Benchmark for alpha-Ta5Si3 (I4/mcm)

Volume: calculated: optB88-vdW 16.03 Å³/atom; PET-OMat (a learned potential that was trained on PBE), at its own relaxed structure and not DFT's 16.03 Å³/atom; RPBE 16.26 Å³/atom; r²SCAN 15.78 Å³/atom; MS2 15.58 Å³/atom; HSE06 15.65 Å³/atom; optB86b-vdW 15.83 Å³/atom; rVV10 16.22 Å³/atom; BEEF-vdW 15.99 Å³/atom; PBE 16.03 Å³/atom; PBEsol 15.62 Å³/atom; PBE0 15.74 Å³/atom; LDA 15.31 Å³/atom; revPBE 16.2 Å³/atom | experiment: 15.44 Å³/atom (diffraction); 15.76 Å³/atom (diffraction)
Lattice thermal conductivity at 300 K: calculated: r²SCAN 12 W/(m K) | experiment: 9.965 W/(m K) (thermal conductivity, 293 K); 9.96 W/(m K) (thermal conductivity, 293 K)
Thermal expansion at 300 K: calculated: r²SCAN 5.8 10⁻⁶/K | experiment: 8 10⁻⁶/K (T2, along c, 293 to 1273 K); 5.5 10⁻⁶/K (T2, along a, 293 to 1273 K)
Lattice constant c: calculated: PBE0 11.89 Å; HSE06 11.77 Å; PBEsol 11.82 Å; PBE+D3 11.81 Å; vdW-DF3-opt2 11.87 Å; vdW-DF-cx 11.84 Å; optB88-vdW 11.93 Å; PBE 11.93 Å; revPBE+D3 11.75 Å; r²SCAN+D3 11.8 Å; LDA 11.73 Å; revPBE 11.97 Å; BLYP 12.08 Å; r²SCAN 11.86 Å | experiment: 11.864 Å (T2, tetragonal); 5.01 Å (T1, tetragonal); 5.06 Å (T1, tetragonal); 11.873 Å (experimental value quoted from Jiang and Junru 1988)
Lattice constant a: calculated: MS2 6.493 Å; r²SCAN+D4 6.518 Å; r²SCAN-L 6.535 Å; AM05 6.493 Å; PBEsol 6.505 Å; r²SCAN 6.527 Å; r²SCAN0 6.496 Å; HSE06+D3 6.43 Å; PBE 6.557 Å; LDA 6.464 Å; PBE0 6.51 Å; SCAN 6.501 Å; HSE06 6.512 Å; BLYP 6.627 Å | experiment: 9.88 Å (T1, tetragonal); 6.516 Å (α, Cr5B3 type)
Density: calculated: PBE 12.8 g/cm³; r²SCAN+rVV10 13.08 g/cm³; r²SCAN 13 g/cm³; PBEsol 13.15 g/cm³; LDA 13.32 g/cm³ | experiment: 13.06 g/cm³ (X-ray); 13.3 g/cm³ (β, Si3W5 type); 13.1 g/cm³ (α); 12.66 g/cm³ (tetragonal)
Formation energy: calculated: revPBE -0.605 eV/atom; r²SCAN -0.662 eV/atom; LDA -0.657 eV/atom; HSE06 -0.74 eV/atom; PBEsol -0.671 eV/atom; PBE0 -0.767 eV/atom; PBE -0.615 eV/atom; PET-OMat (a learned potential that was trained on PBE), at its own relaxed structure and not DFT's -0.609 eV/atom; HSE06, corrected for spin-orbit coupling -0.748 eV/atom; r²SCAN, corrected for spin-orbit coupling -0.678 eV/atom; PBE+D3 -0.695 eV/atom; SCAN -0.586 eV/atom; RPA, on the r²SCAN structure -0.6 eV/atom; r²SCAN+D3 -0.707 eV/atom | experiment: -335.4 kJ/mol, or -0.4345 eV/atom (formation enthalpy); -74.7 kcal/mol, or -0.405 eV/atom (formation enthalpy, 298 K)
Band gap: calculated: WC 0.00 eV; BLYP+SOC 0.00 eV; optB88-vdW 0.00 eV; LDA 0.00 eV; SCAN 0.00 eV; r²SCAN 0.00 eV; PBEsol 0.00 eV; PBE 0.00 eV; LDA (VWN) 0.00 eV; MS2 0.00 eV; r²SCAN+rVV10 0.00 eV; HSE06 0.00 eV; rSCAN 0.00 eV; rev-vdW-DF2 0.00 eV | experiment: 0 eV (metallic, no gap)
Heat capacity at 300 K: calculated: r²SCAN 180 J/(K mol Ta5Si3) | experiment: 181.34 J/(mol K) (heat capacity, 298.15 K)
Resistivity at 300 K: calculated: r²SCAN 73.79 μΩ cm; PBEsol with spin–orbit coupling 98 μΩ cm; the Boltzmann equation for a metal (on r²SCAN's electron-phonon coupling, with PBEsol's spin-orbit correction) 32.25 μΩ cm | experiment: 108 μΩ cm